Experimentally, ZnO (F-43m) has a band gap of 3.27 eV (zinc blende).
Task: estimate the HSE06@PBE result for zinc-blende ZnO.
Answer: calculated band gap E$_{g}$ 2.5 eV

Task: estimate the DFT-HSE06 result for CsCuO (I4/mmm, tetragonal).
Answer: calculated band gap E$_{g}$ 2.5 eV

Task: estimate the DFT-HSE06 result for ZrIBr (P$\bar{6}$m2, hexagonal).
Answer: calculated band gap E$_{g}$ 0.8 eV

In the lab, unstrained NaNbO3 (cubic perovskite, Pm-3m) shows a band gap of 3.29 eV.
Task: estimate the DFT (LDA) result for cubic sodium niobate (lattice fixed to that of NaWO$_{3}$).
Answer: calculated band gap E$_{g}$ 1.8 eV

Q: What does DFT-HSE06 give for Zr$_{4}$O$_{2}$N$_{3}$F$_{3}$ (P1, triclinic)?
A: The calculated band gap E$_{g}$ is 3.7 eV.

Task: estimate the G0W0 with spin-orbit coupling result for Cs$_{2}$RbKI$_{4}$ (P4/mmm, tetragonal).
Answer: calculated band gap E$_{g}$ 5.9 eV

Q: What does DFT-HSE06 give for NaNbI$_{2}$Cl$_{6}$ (P$\bar{1}$, triclinic)?
A: The calculated band gap E$_{g}$ is 1.7 eV.

Q: What does DFT-PBEsol give for PbCdTe$_{2}$ (R$\bar{3}$m, rhombohedral) (+0.5% biaxial strain parallel to (0001))?
A: The calculated band gap E$_{g}$ is 0.0 eV.

Q: What does DFT-HSE06 give for BaCdCl4 (I41/a)?
A: The calculated band gap E$_{g}$ is 5.5 eV.

In experiments on SrZn2Sb2 (P-3m1), the band gap is 0.27 eV (polycrystal, thermal gap from the Seebeck maximum).
Task: estimate the AM05 result for SrZn$_{2}$Sb$_{2}$ (P$\bar{3}$m1, trigonal).
Answer: calculated band gap E$_{g}$ 0.0 eV

In experiments on BaF2 (Fm-3m) at ambient pressure, the band gap is 10.5 eV.
Q: What does DFT (LDA) give for cubic barium fluoride (at a pressure of 8 GPa)?
A: The calculated band gap E$_{g}$ is 7.0 eV.

Q: What does PBE+D2 give for Ti3O2 (R-3c)?
A: The calculated band gap E$_{g}$ is 0.0 eV.

As measured, LiBaF3 (Pm-3m) at ambient pressure has an optical gap of 10.08 eV (single crystal, VUV absorption edge).
Q: What does GW (G0W0@PBE) give for inverse perovskite lithium barium fluoride (at a pressure of 4 GPa)?
A: The calculated band gap E$_{g}$ is 10.0 eV.

Task: estimate the HSE06@PBE result for an ultrathin sheet of Sn$_{3}$S$_{4}$Se$_{2}$ (Cm, monoclinic) (1 ML).
Answer: calculated band gap E$_{g}$ 1.7 eV

Task: estimate the DFT-PBEsol result for Ag2AlGaTe4 (I-4).
Answer: calculated band gap E$_{g}$ 0.6 eV

Task: estimate the DFT-HSE06 result for Ba2GeBr6 (P31m).
Answer: calculated band gap E$_{g}$ 4.0 eV